We ran r²SCAN+rVV10 on SnWO5 (space group Cmcm, #63) and found that its atomic volume is 14 A^3/atom.
When ZrTi6Sn4 (space group R-3m, #166) is calculated with PBEsol, the atomic volume is 19 A^3/atom.
We ran r2SCAN on Hg2Zn2O2(SeO4)2·H2O (space group Pbcm, #57) and found that its atomic volume is 13 A^3/atom. Experimentally, it has a volume of 12.47 Å³/atom (diffraction).
When a random solid solution of Al1.5Y0.5O3 (space group R-3c, #167) is calculated with r2SCAN (remark: The cell didn't keep the structure that is given, since its atoms moved up to 1.3 Å from their sites, so its values are those of a distorted form), the atomic volume is 10 A^3/atom.
We ran LC-ωPBE on AgHg2InTe3Se (space group Cm, #8) and found that its atomic volume is 31 A^3/atom.
When CaInVF6 (space group P312, #149) (-1.5% uniaxial strain along [0001]) is calculated with r2SCAN, the atomic volume is 18 A^3/atom.
When Cu2ZnGeTeS3 (space group Cm, #8) is calculated with r2SCAN, the atomic volume is 20 A^3/atom.
When ZrGe2N4 (space group R-3m, #166) is calculated with HSE06+D3, the atomic volume is 12 A^3/atom.